Computed values

Sr3As2S6 in R3c; HSE; calculated bandgap energy: 2.89 eV
CrTa4Se4 in Pbam; HSE; calculated bandgap energy: 0.00 eV
Al3BC in P63/mmc; GW (G₀W₀@r2SCAN); calculated bandgap energy: 1.08 eV
TiW2Si3O14 in C2; HSE; calculated bandgap energy: 4.63 eV
Sr2HoBiO6 in P21/c; HSE (remark: 4f levels left out); calculated bandgap energy: 3.77 eV
Hf2Si in Pnma; r²SCAN; calculated bandgap energy: 0.00 eV
3R-CuFeO2; r2SCAN+U+rVV10; calculated bandgap energy: 1.29 eV; vs observed: optical gap = 1.47 eV (at an unstated temperature)
YPt in Cmcm; WC; calculated bandgap energy: 0.00 eV
AgHg2GaS4 in I-42m; r2SCAN+rVV10; calculated bandgap energy: 0.53 eV
Zr3Te in I-4; OFR2; calculated bandgap energy: 0.00 eV
MgCdS2 in P4/mmm, on the lattice of MgCdSe2; HSEsol; calculated bandgap energy: 1.07 eV
Ca2MgPd2 in P4/mbm; r²SCAN; calculated bandgap energy: 0.00 eV
MgHfPdIn in F-43m; r²SCAN; calculated bandgap energy: 0.00 eV
TiNiGa in P-62m, -0.5% biaxial strain in the (10-10) plane; HSE; calculated bandgap energy: 0.00 eV
L10 FePd; HSE; calculated bandgap energy: 0.00 eV
NiPS4 in P-1; HSE; calculated bandgap energy: 1.60 eV